Crystal & Symmetry & Case & Theory & Remark & Result \\
\hline
SiC & - & F interstitial migration, 3C, 1- charge state & RPA+ on r²SCAN's orbitals & At the lowest form or the saddle a carrier is only weakly bound, and spreads over much of the supercell; At the highest saddle the closed shell isn't the lowest electronic state; r2SCAN's gap at that k-point is only 0.24 eV in one structure, and the RPA is unsure at small gaps; this method missed its lab check & migration energy Em for 3D transport 2.97 eV \\
Dy2Fe17N3 & R-3m & - & DFT (r2SCAN) & - & Dy local moment (4f moments not included) -0.12 μ_B; N local moment (4f moments not included) 0.04 μ_B \\
CsCr5Se8 & C2/m & at 600 K & DFT (r2SCAN) & - & median group speed of heat-carrying modes in the direction of poorest heat conduction 1.4 km s⁻¹; median lifetime of the phonons responsible for heat conduction along the hardest heat-flow direction 10 ps \\
Ag₅Br₇ & P1̄ & - & r²SCAN+rVV10 & - & electron occupation of the 4d subshell per silver atom 9.8; occupied Ag 4d band center relative to the Fermi level -2.99 eV; electron occupation of the 4p subshell per bromine atom 5.5; occupied Br 4p band center relative to the Fermi level -2.64 eV \\
CsPrS₂ & R3̄m & substitutional Zr on the Pr site & r²SCAN+rVV10 with HSE06 band edges & further charges may be stable & PL band width W(300 K) for hole capture by the 0 state 0.32 eV \\
PtZr₆N₄ & Cmcm & - & DFT (r2SCAN) & - & mean atoms-in-molecules (AIM) charge on Pt -2.48 e; mean atoms-in-molecules (AIM) charge on Zr 1.72 e; mean atoms-in-molecules (AIM) charge on N -1.97 e \\
Zr₃WN₆ & Cmc2₁ & - & DFT (r2SCAN) & - & valence-band separation Ev1 − Ev2 0.05 eV \\
Nb₂PtZn & Pmmm & - & DFT (r2SCAN) & - & Nb 4d projected DOS at the Fermi level (states/eV per Nb atom) 0.83; Pt 5d projected DOS at the Fermi level (states/eV per Pt atom) 0.25; Zn 3d projected DOS at the Fermi level (states/eV per Zn atom) 0.023 \\
Na₂CdGeS₄ & I4̄ & - & r²SCAN+rVV10 & - & calculated minimum direct band gap 2.82 eV \\
cubic double perovskite Sr₂AlNbO₆ & - & - & optB88-vdW & - & calculated minimum direct band gap 2.941 eV \\
Al₄ZrHfO₁₀ & Amm2 & - & DFT (r2SCAN) & - & calculated energy gap 5.41 eV \\
CaCu2Si2 & I4/mmm & - & DFT (r2SCAN) & - & calculated energy gap 0.00 eV \\
In₆AsP₅ & P31m & - & DFT (PBEsol) & - & mh* (harmonic average over directions) 0.114 m₀; Voigt–Reuss–Hill shear modulus 30.84 GPa; polycrystalline Young's modulus (Hill) 79.80 GPa; highest zone-center phonon frequency of the computed cell 329.3 cm-1; InP–InAs mixing energy (P63mc endmembers as reference) 1.847 meV atom⁻¹; Hill-averaged Poisson ratio 0.294 \\
C₄H₇N₃Te₂ & P2₁/c & - & rVV10 & - & Voigt–Reuss–Hill shear modulus 5.15 GPa; polycrystalline Young's modulus (Hill) 13.18 GPa; Hill-averaged Poisson ratio 0.280 \\
filled skutterudite LaFe₄P₁₂ & - & - & DFT (r2SCAN) & - & La 5d projected DOS at the Fermi level (states/eV per La atom) 0.072; La 4f projected DOS at the Fermi level (states/eV per La atom) 0.22; Fe 3d projected DOS at the Fermi level (states/eV per Fe atom) 0.82; P 3p projected DOS at the Fermi level (states/eV per P atom) 0.24 \\
NaPm(SeO4)2 & I-4m2 & - & DFT (r2SCAN) & 4f levels left out & energy above the convex hull 0.0 meV atom⁻¹; ρ_calc 4.52 g/cm^3 \\
NbZr/amorphous ZrO₂ gate stack & - & - & DFT (r2SCAN) & a learned potential made the glass; this method failed a lab check: effective work function on HfO₂ & WF_eff 3.77 eV \\
KAuO & I4/mmm & - & DFT (PBEsol) & without LO-TO splitting & highest phonon wavenumber at q = 0 (without LO–TO splitting) 555 cm-1 \\
Na2Ca2WO6 & C2/m & - & r²SCAN shifted to the HSE06 gap & - & static index of refraction (electronic only) 1.86; high-frequency dielectric constant 3.45; refractive index at 589 nm 1.90; double refraction at long wavelengths 0.095; Δn at 589 nm 0.103; νd 28 \\
CdAlCl₄ & P1̄ & - & r²SCAN+rVV10 & - & electric field gradient Vzz at Cd -15.8 ×10²¹ V/m²; EFG asymmetry parameter η at the Cd site 0.05; electric field gradient Vzz at Al -0.94 ×10²¹ V/m²; EFG asymmetry parameter η at the Al site 0.01; abs(CQ) for Al 3.32 MHz; highest-frequency Al NQR line 0.997 MHz \\
Al4P3As & P-4m2 & +2% biaxial strain in the (001) plane, other dimensions held & DFT (PBEsol) & - & lowest ω_opt(Γ) (< 0 if imaginary) 96.77 cm-1 \\
CdZn₃Te₄ & P4̄3m & substitutional Co on the Zn site & r²SCAN+rVV10 with HSE06 band edges & - & number of unpaired electrons (q = 0) 3; number of unpaired electrons (q = -1) 2 \\
MgMoTeO₆ & P2₁2₁2 & - & GW (G0W0 from r²SCAN) & - & calculated energy gap 5.01 eV \\
LiCaAs & Pnma & - & hybrid DFT (HSE06) & - & bulk modulus calculated with the HSE06 hybrid functional 45 GPa; shear modulus (HSE06) 36 GPa; HSE06 Young's modulus 85 GPa \\
CuV2O6 & Pbcn & - & DFT (PBEsol) & - & V/N 9.7 A^3/atom \\
Pt₂SnS₆ & C2/m & H at an interstitial site, in the growth that favours it most & r²SCAN+rVV10 with HSE06 band edges & - & formation energy E_f of the defect with charge +1 for a Fermi level at the top of the valence band 0.19 eV; formation energy E_f of the defect with charge 0 for a Fermi level at the top of the valence band 1.43 eV; formation energy E_f of the defect with charge -1 for a Fermi level at the top of the valence band 2.77 eV \\
Ca3Sc2Si3O12 & Ia-3d & - & PBEsol ΔSCF, scaled to measurement & - & estimated lowest 4f→5d absorption energy of Ce³⁺ 2.62 eV \\
Na₂HgO₂ & I4/mmm & Na vacancy defect, in the growth that favours it most & r²SCAN with HSE06 band edges & further charges may be stable & formation energy E_f of the defect with charge +1 for a Fermi level at the top of the valence band 2.61 eV; formation energy E_f of the defect with charge 0 for a Fermi level at the top of the valence band 2.33 eV; formation energy E_f of the defect with charge -1 for a Fermi level at the top of the valence band 3.21 eV \\
MnAl₄O₈ & P2₁/c & - & hybrid DFT (HSE06) & - & largest site-resolved magnetic moment 2.55 μ_B; magnetisation μ0M 0.00 T; magnetic energy difference ΔE = E_other − EFM (lowest-energy other order) -16 meV per magnetic atom \\
Li2RhIn & F-43m & - & DFT (r2SCAN) & - & shear modulus G 26.7 GPa; Young's modulus E 71.9 GPa; Poisson ratio 0.35; ρ_calc 6.26 g/cm^3; hydrostatic bulk modulus 77.9 GPa; universal anisotropic index 3.1 \\
C₁₀H₁₄N₂O₄S & P1̄ & - & hybrid DFT (HSE06) & - & calculated energy gap 4.12 eV \\
Na₂PdO₂ & R3̄m & - & hybrid DFT (HSE06) & - & enthalpy of formation -0.55 eV/atom \\